Simulation summary

Calculations on Ta$_2$Cr$_3$Cu (P6$_3$/mmc) with r²SCAN (remark: metallic, and in good metals electrons carry most of the heat) yield a bulk modulus divided by modulus of rigidity of 2.35, a longitudinal wave speed c$_L$ of 5.06 km/s, a speed of sound (transverse waves) of 2.63 km/s, an average sound velocity of 2.95 km/s, a characteristic Debye temperature Θ of 368 K and a minimum lattice thermal conductivity of 1.0 W/m·K.
With r²SCAN, we obtain for La$_3$Pd$_4$Cu$_4$ (Immm) a shortest Cu–Cu distance of 2.42 angstrom, a closest Pd–Cu contact distance of 2.56 angstrom and a closest La–Cu contact distance of 3.00 angstrom.
With PBEsol, we obtain for a nanosheet of UB$_2$O$_6$ an ionization potential of 7.92 eV.
With r2SCAN+U, we obtain for ilmenite-type NiMnO3 (R-3) (at 600 K) a lattice thermal conductivity κ$_L$ of 11 W/m·K, an isotopically pure κ$_{ph}$ of 11 W/m·K, a κ$_{lat}$ (grain size 100 nm) of 7.0 W/m·K, a lattice thermal diffusivity of 2.7 mm²/s, a C$_V$ of 3.99 MJ/(m³ K) and a heat-capacity-weighted anharmonic linewidth-to-frequency ratio in percent of 1.8.
Calculations on ordered Zr$_{0.75}$Ti$_{0.25}$N (Pm$\bar{3}$m) with r²SCAN yield a bulk elastic modulus of 262 GPa.
With PBEsol+DMFT at 600 K with no U on the anions, paramagnetic, we obtain for SrCu2O3 (Cmmm) (double counting: following, bands: pbesol, kelvin: 600) a paramagnetic DMFT band gap of 0.0 eV, a ratio of the DMFT effective mass to the band mass of 1.08, a coefficient of the T-linear electronic heat capacity per formula unit in DMFT of 4.4 mJ/(mol K²), a largest persistent on-site moment along one axis in the paramagnetic DMFT solution of 0.06 μ_B and a maximum DMFT instantaneous local moment √⟨m_z²⟩ of 0.61 μ_B.
With r2SCAN+U+SOC, we obtain for holes in TiGeO3 (I4/m) a maximum power factor per unit relaxation time (PF/τ) at 300 K of 6.6 ×10¹⁰ W/(m K² s) and a maximum power factor per unit relaxation time (PF/τ) at 600 K of 18 ×10¹⁰ W/(m K² s).
Calculations on V$_2$RhPt$_5$ (Amm2) with r²SCAN yield a D(E$_F$) with spin-orbit interaction of 0.96 per eV per atom and an atomization energy per atom with SOC of 5.51 eV atom⁻¹.
Calculations on a neutral C interstitial defect (C_i) in TiCrIr6 (P-6m2) (24-atom supercell, referenced to the pure elements) with r²SCAN yield a defect formation energy of 1.98 eV.
With HSE06, we obtain for the (100) SrMg$_2$Zn$_2$ surface (I4/mmm) (11.0 Å thin film) a workfunction of 3.28 eV.
With r²SCAN, we obtain for Pt$_2$AuGe$_4$ (C2/m) a Pt 5d PDOS per atom integrated over occupied states of 8.9, a band center ε_5d − E$_F$ of occupied Pt states of -4.38 eV, an Au 5d PDOS per atom integrated over occupied states of 9.6, a band center ε_5d − E$_F$ of occupied Au states of -4.94 eV, a Ge 4s PDOS per atom integrated over occupied states of 1.6 and a band center ε_4s − E$_F$ of occupied Ge states of -8.66 eV.
Calculations on a sheet of GaAlSeS (two layers, turned 180°, Se over S) with PBEsol+D3(BJ) yield a bilayer binding energy of 0.294 J/m2.
Calculations on BaAu$_2$ (P6/mmm) with r²SCAN yield a Ba-5d N(E$_F$) per eV per Ba atom of 0.34 and an Au-5d N(E$_F$) per eV per Au atom of 0.036.
With HSE06, we obtain for the complex formed by substitutional boron on the gallium site and a vacancy on the arsenic sublattice in zincblende GaAs (F$\bar{4}$3m) (remark: B_Ga–v_As can rearrange into a lower defect; v_As can rearrange into a lower defect) a complex binding energy (Fermi energy at the valence band edge, positive if bound) of 0.17 eV, a complex binding energy (Fermi energy at mid-gap, positive if bound) of 0.08 eV and a complex binding energy (neutral pair from neutral constituents, positive if bound) of 0.06 eV.
With phonons at Γ and the response to a field (r2SCAN+rVV10), we obtain for stannite Cu2ZnSiTe4 (I-42m) a static relative permittivity supplied to AMSET of 12.7 and an effective POP energy of 25 meV.
With r²SCAN, we obtain for Hf$_3$Ti$_2$Si$_3$B (P6$_3$/mcm) a ρ of 8.61 g cm⁻³, a formation energy with respect to competing phases of 46 meV/atom, an E$_{coh}$ per atom of 6.27 eV atom⁻¹ and a N(E$_F$) of 0.60 per eV per atom.
Calculations on AgVS$_2$ (Cm) with r2SCAN+rVV10 (remark: the magnetic order is undecided) yield a largest atom-resolved magnetic moment of 1.74 μ_B and a saturation magnetisation μ_0M_s of 0.32 T.
Calculations on Zn$_2$CrWN$_4$ (P3m1) (m/n superlattice, m = 2, n = 2) with SOGGA yield an average volume per atom of 9.8 Å3/atom.
With rVV10, we obtain for SnF$_2$Cl$_2$ (P2/c) (at 4.5 gigapascals) a frequency of the lowest Γ-point optical mode (negative values denote imaginary frequencies) of 72.68 cm-1.
With r²SCAN, we obtain for the (112) surface of NbIrGe (Pnma) a workfunction of 4.69 eV.
With r2SCAN+U+rVV10, we obtain for CrHP$_2$O$_7$·7H$_2$O (P$\bar{1}$) a m$_e$* (20° from [100]) of 25 m_e and an electron effective mass along a direction 21° from the reciprocal axis c* of 40 m_e.
Calculations on CsCdHfF$_7$ (Cmcm) with r²SCAN yield a hole effective mass along a of 4.4 m_e and a hole mass along the b-axis of 21 m_e.
With MVS, we obtain for Mg$_2$Ti$_2$Ir$_2$InAl (P$\bar{4}$m2) (ε$_{biax}$ = +0.5% in the (001) plane) a strong optical absorption onset E$_{onset}$ at 10 μm⁻¹ of 1.618 eV, an optical reflectivity at a wavelength of 589 nm of 57.76 %, a n(589 nm) of 5.841, a 589 nm extinction coefficient of 2.917, a n(193 nm) of 1.506 and a 193 nm extinction coefficient of 2.278.
With HSE06, we obtain for AlNiPt2 (P4/mmm) a net spin moment of 0.30 μ_B/atom.
Calculations on BeNiO$_2$ (P3m1) with r2SCAN+U yield a ρ of 4.95 g cm⁻³ and a formation energy with respect to competing phases of 198 meV/atom.
With r2SCAN+D3(BJ), we obtain for RbBa$_2$TaO$_5$ (Immm) (ε$_{biax}$ = -0.8% in the (010) plane) an average volume per atom of 17.4 Å3/atom.
Calculations on HgBiSb (Cm) with r2SCAN+rVV10 yield an average volume per atom of 30.2 Å3/atom.
Calculations on CaPt$_2$AlSi (I$\bar{4}$m2) with r²SCAN yield an unscreened Drude plasma frequency ħω_p of 5.95 eV, a smallest principal value of unscreened ħω_p of 4.18 eV, a first (lowest) plasmon energy of 15.80 eV, a plasmonic quality factor −ε$_1$/ε$_2$ at 633 nm of 1.1, a solar absorptance α$_s$ (opaque) of 29 % and a luminous transmittance T$_{lum}$ for a 10 nm thin film of 34 %.
Calculations on rocksalt LiCl (Fm$\bar{3}$m) with r²SCAN yield an elastic shear modulus of 23.9 GPa, an E of 58.3 GPa, a Poisson's ratio of 0.22, a ρ of 2.11 g cm⁻³, an incompressibility K of 34.8 GPa and a universal anisotropy factor A$_U$ of 0.13. Measurements on it find a shear modulus of 19.3 GPa, a Young's modulus of 47.97 GPa (NaCl structure, polycrystal, 298 K, Voigt-Reuss-Hill average of single-crystal constants, from single-crystal elastic constants), a Poisson's ratio of 0.245 (298 K), a density of 2.073 g/cm³ (rock salt, 295 K, X-ray density) and a bulk modulus of 29.8 GPa.
With G₀W₀@HSE06, we obtain for HgNiO$_2$ (R$\bar{3}$m) (start: HSE06) a HSE06+G0W0 band gap of 2.21 eV, a smallest same-spin direct gap from G0W0 on top of HSE06 of 2.48 eV, an exchange splitting of the conduction band minimum from G0W0 on top of HSE06 of 0.00 eV and a splitting between majority- and minority-spin valence band edges in HSE06-based G0W0 of 0.00 eV.
Calculations on Mg$_2$NiN$_2$ (C2/m) with SevenNet-l3i5 (machine-learned potential) yield a frequency of the lowest Γ-point optical mode (negative values denote imaginary frequencies) of 119.4 cm-1.
With r2SCAN+rVV10, we obtain for RbLiCe$_2$Se$_4$ (Cmcm) an EFG tensor eigenvalue V$_{zz}$ for Rb of 1.29 ×10²¹ V/m², an asymmetry parameter of the electric field gradient at Rb of 0.83, a magnitude of C$_Q$(Rb) of 4.18 MHz, a Rb NQR frequency ν$_{NQR}$ (highest line) of 2.32 MHz, an EFG tensor eigenvalue V$_{zz}$ for Li of -0.06 ×10²¹ V/m² and an asymmetry parameter of the electric field gradient at Li of 0.17.